Calculated properties

Sc5YN6 (Pmmm) by PET-OMAD-S (machine-learned potential) => lowest ω$_{opt}$(Γ) (< 0 if imaginary) 142.7 cm^-1, directionally averaged linear coefficient of thermal expansion (CTE) at 300 K 8.387 ppm/K, mean Gruneisen parameter ⟨γ⟩ (300 K) 1.781, C$_{p}$ at 300 K 234.6 J/(mol K), entropy S at T = 298.15 K 200.6 J/(mol K)
InCuHfSe3 (Cmcm) by DFT (PBEsol) => lowest ω$_{opt}$(Γ) (< 0 if imaginary) 31.28 cm^-1, directionally averaged linear coefficient of thermal expansion (CTE) at 300 K 23.73 ppm/K, mean Gruneisen parameter ⟨γ⟩ (300 K) 1.584, C$_{p}$ at 300 K 149.46 J/(mol K), entropy S at T = 298.15 K 255.36 J/(mol K)
Ta3Mo5 (Im-3m) by DFT (PBEsol) => lowest ω$_{opt}$(Γ) (< 0 if imaginary) 141.2 cm^-1, directionally averaged linear coefficient of thermal expansion (CTE) at 300 K 5.055 ppm/K, mean Gruneisen parameter ⟨γ⟩ (300 K) 1.590, C$_{p}$ at 300 K 191.04 J/(mol K), entropy S at T = 298.15 K 245.36 J/(mol K)
γ-SrRh$_{2}$As$_{2}$ by DFT (PBEsol) => lowest ω$_{opt}$(Γ) (< 0 if imaginary) 99.74 cm^-1, directionally averaged linear coefficient of thermal expansion (CTE) at 300 K 11.82 ppm/K, mean Gruneisen parameter ⟨γ⟩ (300 K) 1.407, C$_{p}$ at 300 K 122.50 J/(mol K), entropy S at T = 298.15 K 187.10 J/(mol K)
tetragonal Cu$_{2}$MgSiS$_{4}$ (I$\bar{4}$2m, No. 121) by DFT (PBEsol) => lowest ω$_{opt}$(Γ) (< 0 if imaginary) 83.21 cm^-1, average electronic part of the relative permittivity 6.850, directionally averaged linear coefficient of thermal expansion (CTE) at 300 K 6.417 ppm/K, mean Gruneisen parameter ⟨γ⟩ (300 K) 0.818, C$_{p}$ at 300 K 174.56 J/(mol K), entropy S at T = 298.15 K 219.92 J/(mol K)
orthorhombic Y$_{4}$AsTe$_{3}$ (Cmmm, No. 65) by r2SCAN meta-GGA => lowest ω$_{opt}$(Γ) (< 0 if imaginary) 54.45 cm^-1, directionally averaged linear coefficient of thermal expansion (CTE) at 300 K 11.83 ppm/K, mean Gruneisen parameter ⟨γ⟩ (300 K) 1.644, C$_{p}$ at 300 K 198.72 J/(mol K), entropy S at T = 298.15 K 320.80 J/(mol K)
orthorhombic Ca$_{3}$S$_{2}$Se (Immm, No. 71) by DFT (PBEsol) => lowest ω$_{opt}$(Γ) (< 0 if imaginary) 122.8 cm^-1, directionally averaged linear coefficient of thermal expansion (CTE) at 300 K 13.62 ppm/K, mean Gruneisen parameter ⟨γ⟩ (300 K) 1.435, C$_{p}$ at 300 K 142.20 J/(mol K), entropy S at T = 298.15 K 182.88 J/(mol K)
t-zirconia (ZrO2), external pressure of 20 GPa by r2SCAN meta-GGA => lowest ω$_{opt}$(Γ) (< 0 if imaginary) 168.6 cm^-1, directionally averaged linear coefficient of thermal expansion (CTE) at 300 K 5.730 ppm/K, linear thermal expansion coefficient perpendicular to the c axis at 300 K 5.453 ppm/K, α$_{c}$ at 300 K 6.284 ppm/K, mean Gruneisen parameter ⟨γ⟩ (300 K) 1.718, C$_{p}$ at 300 K 53.85 J/(mol K) [lab value: ZrO2 (tetragonal, P42/nmc) at ambient pressure: linear thermal expansion coefficient = 10 10⁻⁶/K (ceramic, yttria-stabilised (Y-TZP)), linear thermal expansion coefficient = 11.4 10⁻⁶/K (along c, yttria-stabilised), heat capacity = 51.6 J/(mol K) (ceramic, 298 K)]
α-NiS (P63/mmc) by PET-OMAD-S (machine-learned potential) => lowest ω$_{opt}$(Γ) (< 0 if imaginary) 97.10 cm^-1, directionally averaged linear coefficient of thermal expansion (CTE) at 300 K 20.79 ppm/K, linear thermal expansion coefficient perpendicular to the c axis at 300 K -13.06 ppm/K, α$_{c}$ at 300 K 88.48 ppm/K, mean Gruneisen parameter ⟨γ⟩ (300 K) 2.988, C$_{p}$ at 300 K 49.10 J/(mol K) [lab value: NiS (R3m): linear thermal expansion coefficient = 14.5 10⁻⁶/K (295 K); NiS (β (rhombohedral), R3m): heat capacity = 47.112 J/(mol K) (single crystal, 298.15 K)]
orthorhombic PtSi$_{2}$ (Pnnm, No. 58) by DFT (PBEsol) => lowest ω$_{opt}$(Γ) (< 0 if imaginary) 82.64 cm^-1, directionally averaged linear coefficient of thermal expansion (CTE) at 300 K 6.826 ppm/K, mean Gruneisen parameter ⟨γ⟩ (300 K) 1.402, C$_{p}$ at 300 K 67.23 J/(mol K), entropy S at T = 298.15 K 81.09 J/(mol K)
Zr2TiNi (P4/mmm) by r2SCAN meta-GGA => lowest ω$_{opt}$(Γ) (< 0 if imaginary) 111.7 cm^-1, directionally averaged linear coefficient of thermal expansion (CTE) at 300 K 11.91 ppm/K, mean Gruneisen parameter ⟨γ⟩ (300 K) 1.885, C$_{p}$ at 300 K 100.68 J/(mol K), entropy S at T = 298.15 K 153.96 J/(mol K)
orthorhombic molybdenum diarsenide (MoAs2) (Cmc2$_{1}$, No. 36) by DFT (PBEsol) => lowest ω$_{opt}$(Γ) (< 0 if imaginary) 137.9 cm^-1, directionally averaged linear coefficient of thermal expansion (CTE) at 300 K 7.210 ppm/K, mean Gruneisen parameter ⟨γ⟩ (300 K) 1.483, C$_{p}$ at 300 K 70.05 J/(mol K), entropy S at T = 298.15 K 85.50 J/(mol K)
trigonal MgCd$_{2}$Se$_{3}$ (P$\bar{3}$m1, No. 164) by r2SCAN meta-GGA => lowest ω$_{opt}$(Γ) (< 0 if imaginary) 51.67 cm^-1, directionally averaged linear coefficient of thermal expansion (CTE) at 300 K 20.09 ppm/K, linear thermal expansion coefficient perpendicular to the c axis at 300 K 20.00 ppm/K, α$_{c}$ at 300 K 20.25 ppm/K, mean Gruneisen parameter ⟨γ⟩ (300 K) 2.300, C$_{p}$ at 300 K 151.02 J/(mol K)
cubic TaZrWMo (F$\bar{4}$3m, No. 216) by PET-OMAD-S (machine-learned potential) => lowest ω$_{opt}$(Γ) (< 0 if imaginary) 117.5 cm^-1, directionally averaged linear coefficient of thermal expansion (CTE) at 300 K 7.666 ppm/K, mean Gruneisen parameter ⟨γ⟩ (300 K) 1.801, C$_{p}$ at 300 K 97.00 J/(mol K), entropy S at T = 298.15 K 148.96 J/(mol K)
GaAl2P2As (Imm2) by PET-OMAD-S (machine-learned potential) => lowest ω$_{opt}$(Γ) (< 0 if imaginary) 87.32 cm^-1, directionally averaged linear coefficient of thermal expansion (CTE) at 300 K 3.051 ppm/K, mean Gruneisen parameter ⟨γ⟩ (300 K) 0.411, C$_{p}$ at 300 K 129.84 J/(mol K), entropy S at T = 298.15 K 155.46 J/(mol K)